First-principles data

BaAg2S2 (space group I4/mmm) was studied in HSEsol, where its calculated smallest direct gap equals 1.96 eV, its ρ_calc equals 6.34 g/cm3 and its energy relative to the most stable decomposition products equals 25 meV atom⁻¹.

Within DFT-r2SCAN, CdIn3 (space group Pm-3m) is found to have a calculated band-gap energy of 0.00 eV.

Within PET-MAD-S 1.6+D3(BJ) (machine-learned potential), a 2D form of WSTe (space group R3m) (number of layers: 2) is found to have an energy of cleavage of 0.50 J/m².

Li2CuGe2 (space group I41/amd) was studied in DFT-r2SCAN, where its ρ_calc equals 4.96 g/cm3, its energy relative to the most stable decomposition products equals -27 meV atom⁻¹, its cohesive energy equals 3.25 eV atom⁻¹ and its electronic density of states at the Fermi level N(EF) equals 0.23 per eV per atom.

Ba2N (space group R-3m) was studied in DFT-PBEsol, where its DOS near EF (about ±0.2 eV) equals 0.668 states/eV per atom, its average band velocity magnitude at EF equals 2.781 10⁵ m/s, its ħω_p (directional average) equals 2.234 eV, its free-carrier plasma energy in the ab plane equals 2.626 eV, its c-axis Drude plasma frequency equals 1.087 eV and its directionally averaged resistivity–mean free path product equals 29.34 10⁻¹⁶ Ω m².

LiMgSn4 (space group P4/mmm) was studied in DFT-r2SCAN, where its ρ_calc equals 5.86 g/cm3, its energy relative to the most stable decomposition products equals 139 meV atom⁻¹, its cohesive energy equals 2.76 eV atom⁻¹ and its electronic density of states at the Fermi level N(EF) equals 0.42 per eV per atom.

A15 V3Sn was studied in DFT-r2SCAN, where its V/N equals 15.0 Å^3/atom. As measured, it has a volume of 15.44 Å³/atom (diffraction).

Li2TiF6 (space group P42/mnm) was studied in r²SCAN+rVV10, where its ρ_calc equals 3.13 g/cm3, its energy relative to the most stable decomposition products equals -60 meV atom⁻¹ and its cohesive energy equals 5.04 eV atom⁻¹.

InAl2As2Sb (space group I-4m2) was studied in DFT-PBEsol, where its average electron effective mass equals 0.07 m₀.

NdCuSb2 (space group P4/nmm) was studied in r²SCAN+rVV10 (remark: 4f moments left out), where its magnetic moment equals 0.00 Bohr magnetons per atom.

InGa2BN4 (space group Cm) (P = 20 GPa) was studied in LAK, where its harmonic mean of the directional hole effective masses equals 0.616 m₀.

alpha-quartz GeO2 was studied in r²SCANh, where its calculated band-gap energy equals 4.99 eV. In experiments on GeO2 (P3221), the band gap is 6.6 eV (hexagonal, quartz type).